Simulation summary

Crystal, Symmetry, Case, measured, Theory, Computed band gap E_g [eV]
ordered In2Te3.5Se1.5, "P2/m, no. 10", -, -, G0W0 with spin-orbit coupling, 1.21
BaIn2O4, "P2_1/c, no. 14", at the r2SCAN geometry, "band gap = 2.8 eV (monoclinic, powder, diffuse reflectance)", evGW0, 3.26
Ba2HfSe2S2, I4/mmm, -, -, r²SCAN+rVV10, 0.96
bixbyite indium(III) oxide, -, -, "band gap = 2.93 eV (single crystal, photoelectron spectroscopy)", DD-r²SCANH with spin-orbit coupling, 3.56